Calculations on VHfS4 (space group I-4) with HSE06 yield a net spin moment of 0.17 Bohr magnetons per atom.
With r2SCAN+SOC, we obtain for In3AsTe3 (space group Cm) (remark: The undoped crystal's own electrons and holes change the coefficient by 10 μV/K or more up to 10¹⁸ per cm³ at 300 K, up to 10¹⁹ at 600 K and up to 10²⁰ at 900 K, and the second set's often at heavier doping and lower temperature too. Those values, of which some even have their sign reversed, hang on the gap, and on giving electrons and holes the same relaxation time. r2SCAN usually makes a gap too narrow. HSE06 gives these bands a gap of 0.37 eV) a Seebeck coefficient S of the undoped material at room temperature of -97 μV K⁻¹, a Seebeck coefficient S of the undoped material at 600 K of -71 μV K⁻¹ and a Seebeck coefficient S of the undoped material at 900 K of -71 μV K⁻¹.
Calculations on Ca2ZnSbP (space group P21/m) with r2SCAN+rVV10 yield an elastic constant C46 of 1.3 GPa.
With r2SCAN, we obtain for quaternary Heusler MnCoNiSn (+1% (001) biaxial strain) (remark: without LO-TO splitting) a maximum zone-center phonon frequency (no LO-TO splitting) of 233 cm⁻¹.
As measured, Ti2CS (P63/mmc) has a Debye temperature of 745 K (hexagonal 211 MAX phase, ceramic, 300 K, from elastic constants, ultrasonic time-of-flight). With HSE06+D3, we obtain for H-phase Ti2CS a θ_D of 835 K.
With r2SCAN shifted to the HSE06 gap, we obtain for LiHgGaF6 (space group P-31c) a long-wavelength refractive index of 1.54, an optical dielectric constant of 2.39, a RI at 589 nm of 1.56, a birefringence in the long-wavelength limit of 0.005, a birefringence Δn at 589 nm of 0.006 and an Abbe coefficient of 55.
Calculations on chalcopyrite MgGeP2 (pressure: 1.5 GPa) with PBEsol+D3(BJ) yield a lowest zone-center optical phonon frequency (negative if imaginary) of 87.18 cm⁻¹.
With r2SCAN, we obtain for Si2Al3 (space group R-3m) (lattice parameters set to Ga2Al3 values) a ρλ along the c-axis of 5.469 10⁻¹⁶ Ω m².
With r2SCAN, we obtain for Ca2ScPd4Sn3 (space group P-4m2) a volume-specific absorption cross-section σ_abs/V of a small sphere in H₂O (400–700 nm) of 26 μm²/μm³ and a volume-specific absorption cross-section σ_abs/V of a small sphere in H₂O (700–1350 nm) of 7.5 μm²/μm³.
With r2SCAN, we obtain for Sr5Rh2 (space group C2/c) a bulk modulus of 27 GPa.
With HSE06, we obtain for Nb3VS6 (space group P6_322) a calculated electronic band gap of 0.09 eV.
With r2SCAN, we obtain for HfTaFe4 (space group F-43m) a cell volume per atom of 13.9 Å³/atom.